First-principles data

When MAB phase manganese aluminium boride in Cmmm is calculated with r2SCAN, the CIELAB lightness L* is 73, the a* coordinate in CIELAB color space is 3, the CIE 1976 b* coordinate is 1 and the C* value in CIELAB color space is 3.
We ran r2SCAN on tetragonal BaNiSn3 in I4mm and found that its phonon energy at 50% accumulation of the 77 K electrical resistivity is 11 meV.
We ran r2SCAN on monoclinic NaCu2F6 in C2/m and found that its calculated min. direct gap is 0.27 eV.
When Sr2PbO4-type cadmium orthostannate is calculated with MS2, the ΔHf is -1.37 eV per atom.
When a-Ti69N31 is calculated with r2SCAN (remark: a learned potential made the glass; some cells are partly ordered; this method failed its lab check), the overall thermal conductivity λ at 300 K is 4.12 W m-1 K-1, the ke (T = 300 K) is 3.33 W m-1 K-1 and the lattice thermal conductivity at 300 K is 0.79 W m-1 K-1.
We ran r2SCAN+rVV10 on orthorhombic HgZnSe2 in Pna21 and found that its cell volume per atom is 25.4 A^3/atom.
Experiment gives CaNb2O6 (Pbcn) a formation enthalpy of -2664 kJ/mol (powder, 298.15 K). We ran PBE on CaNb2O6 in Pbcn and found that its ΔHf is -2.87 eV per atom.
We ran HSE06 on a-Ge32As10Te58 (remark: a learned potential made the glass) and found that its calculated gap without tail states is 1.272 eV.
We ran HISS on orthorhombic MgHfZnGa in Pmmm (at the lattice parameters of MgTiZnGa) and found that its min. optical phonon freq. at Γ (imag. as negative) is 140.3 1/cm.
We ran r2SCAN on the (100) surface of ZrMnGe in I4/mmm (11.3 Å film) and found that its surface energy γ is 1.98 J/m^2.
We ran r2SCAN+rVV10 shifted to the HSE06 gap on orthorhombic C7H5CuN3O2 in Pnma and found that its na(589 nm) is 1.88, its refractive index n along [010] at λ = 589 nm is 1.88 and its RI at 589 nm (along c) is 1.82.
When Sr2ZnAs2 in Cmc21 is calculated with r2SCAN + SOC (remark: The undoped crystal's own electrons and holes change the coefficient by 10 μV/K or more up to 10¹⁸ per cm³ at 900 K, and the second set's often at heavier doping and lower temperature too. Those values hang on the gap, and on giving electrons and holes the same relaxation time. r2SCAN usually makes a gap too narrow. HSE06 gives these bands a gap of 1.12 eV), the Seebeck coefficient S (undoped, DOS scattering, 600 K) is -667 μV/K and the Seebeck coefficient S (undoped, DOS scattering, 900 K) is -446 μV/K.